First-principles data

SbAlF6 (R-3, #148); HSE; lowest Γ-point phonon frequency excluding acoustic modes (imaginary reported as negative) 72.50 cm-1
ordered Ba2Sb0.5As0.5 (P4/mmm, #123); GGA-PBEsol; lowest Γ-point phonon frequency excluding acoustic modes (imaginary reported as negative) 42.98 cm-1; phonon-induced electrical resistivity parallel to the basal plane at 300 K 66.45 μΩ cm; e-ph resistivity at 300 K (I ∥ c) 67.24 μΩ cm; electron-phonon interaction constant lambda 0.292; electron mean free path λ (300 K) 5.107 nm
Ti3NbC2N2 (Cmmm, #65); MACE-MPA-0 (machine-learned potential); lowest Γ-point phonon frequency excluding acoustic modes (imaginary reported as negative) 137.3 cm-1
NaMgIrH6 (F-43m); GGA-PBEsol; lowest Γ-point phonon frequency excluding acoustic modes (imaginary reported as negative) 144.2 cm-1; average high-frequency dielectric constant 4.433; mean long-wavelength refractive index 2.106; signed birefringence (n_ε − n_ω) 0.000
La4Ga2Al (R-3m, #166); SevenNet-0 (machine-learned potential); lowest Γ-point phonon frequency excluding acoustic modes (imaginary reported as negative) 38.92 cm-1
WNiCu2 (P4mm, #99); GGA-PBEsol; lowest Γ-point phonon frequency excluding acoustic modes (imaginary reported as negative) 121.0 cm-1
SrGa4O7 (C2/c), +1.6% uniaxial strain along [001]; MACE-MPA-0+D3(BJ) (machine-learned potential); lowest Γ-point phonon frequency excluding acoustic modes (imaginary reported as negative) 69.10 cm-1
NiAs-type barium oxide, +2% biaxial strain in the (10-10) plane; GGA-PBEsol; lowest Γ-point phonon frequency excluding acoustic modes (imaginary reported as negative) 76.45 cm-1; lattice thermal conductivity (κ_xx + κ_yy + κ_zz)/3 at 300 K 3.055 W/(m·K); κ_L perpendicular to c at 300 K 2.903 W/(m·K); c-axis κ_lat at 300 K 3.359 W/(m·K); direction-averaged lattice contribution to the thermal conductivity at 300 K with every element isotopically pure 3.059 W/(m·K) [measured: unstrained BaO (Fm-3m): thermal conductivity = 3 W/(m K) (ceramic, 298 K), thermal conductivity = 3 W/(m K) (300 K, experimental value quoted from Landolt-Börnstein), thermal conductivity = 2.3 W/(m K) (300 K)]
Mg3Se2Te (I-4m2, #119); GGA-PBEsol; lowest Γ-point phonon frequency excluding acoustic modes (imaginary reported as negative) 53.02 cm-1; average high-frequency dielectric constant 5.093; κ_L perpendicular to c at 300 K 9.339 W/(m·K); mean long-wavelength refractive index 2.257; signed birefringence (n_ε − n_ω) 0.004
CaSn2Sb (P4/mmm, #123), -3% biaxial strain in the (001) plane; HSE; lowest Γ-point phonon frequency excluding acoustic modes (imaginary reported as negative) 46.89 cm-1
YPd5Si (P4/mmm); GGA-PBEsol; lowest Γ-point phonon frequency excluding acoustic modes (imaginary reported as negative) 96.11 cm-1; phonon-induced electrical resistivity parallel to the basal plane at 300 K 5.648 μΩ cm; e-ph resistivity at 300 K (I ∥ c) 7.223 μΩ cm; electron-phonon interaction constant lambda 0.076; electron mean free path λ (300 K) 46.62 nm
SrPbCd2O2S2 (P3m1, #156); r2SCAN+rVV10; lowest Γ-point phonon frequency excluding acoustic modes (imaginary reported as negative) 35.69 cm-1